Simulation summary

| crystal | space group | system | functional | result | measured |
|---|---|---|---|---|---|
| YFe4As2 | Pnnm | double counting: fixed, kelvin: 600 | PBEsol+DMFT at 600 K with a fixed double counting | magnetic ions' share of the states at the poorer edge of the gap by DMFT, taken as 0 if there is no gap or a wide band sets it 0.0 %; mean lasting moment of the Fe atoms by DMFT 1.7 μB | - |
| Rb2VF6 | C2/m | - | r2SCAN+U | formation energy -3.17 eV per atom | - |
| Ti4CNF4 | P2/m | wavelength: 633, thickness: 10 | DFT-PBEsol | least plasma energy over polarisations 0.08 eV; width of the clear window above the lowest plasmon 0.00 eV; reflectance at 633 nm 50 %; plasmonic quality −ε1/ε2 at 633 nm 0.00; lightness L* 76; redness a* -1 | - |
| tetragonal ScGa2AlN4 (scandium gallium aluminum nitride) | P-42m, tetragonal | - | DFT-PBEsol | lowest optical phonon at the zone centre (negative if imaginary) 181.0 cm⁻¹; mean electronic relative permittivity 6.004; mean lattice thermal conductivity at 300 K 59.16 W/(m K); lattice thermal conductivity across the c axis at 300 K 62.30 W/(m K); lattice thermal conductivity along the c axis at 300 K 52.87 W/(m K); mean lattice thermal conductivity at 300 K with a single isotope of each element 61.32 W/(m K) | - |
| orthorhombic CoLi2OS | Pmc21, orthorhombic | - | DFT-r2SCAN | formation energy -1.36 eV per atom | - |
| CsAlMo2O8 | P-3 | - | DFT-r2SCAN | net magnetic moment 0.00 μB per atom | - |
| D022 Ga3Nb | - | -1.5% isotropic strain within the (001) plane | PET-OMat-S (machine-learned potential) | volume 15.7 Å³ per atom | unstrained Ga3Nb (I4/mmm): volume 15.69 Å³/atom (diffraction) |
| SrPb | P4/mmm | - | DFT-PBEsol | volume 32.6 Å³ per atom | SrPb (Cmcm): volume 35.66 Å³/atom (diffraction) |
| monoclinic FePS | P21/c, monoclinic | - | r2SCAN, from the elastic constants | longitudinal sound speed of a polycrystal 8.38 km/s; shear sound speed of a polycrystal 5.33 km/s; Debye temperature from the elastic constants 734 K | - |
| tetragonal Ba3CoH5 (barium cobalt hydride) | I4/mcm, tetragonal | - | DFT-r2SCAN | formation energy -0.31 eV per atom | - |
| cubic ScP (scandium phosphide) | Fm-3m, cubic | at the lattice parameters of ScAs | DFT-r2SCAN | density of states within about 0.2 eV of the Fermi level 0.097 states/eV per atom; shear modulus (Hill average) 57.62 GPa; Young's modulus (Hill average) 136.6 GPa; elastic constant C11 153.2 GPa; elastic constant C12 32.07 GPa; elastic constant C44 55.73 GPa | - |
| 3C-silicon carbide | F-43m, cubic | - | DFT (LDA) | calculated smallest direct gap 4.495 eV | smallest direct gap 6.0 eV (cubic, 300 K) |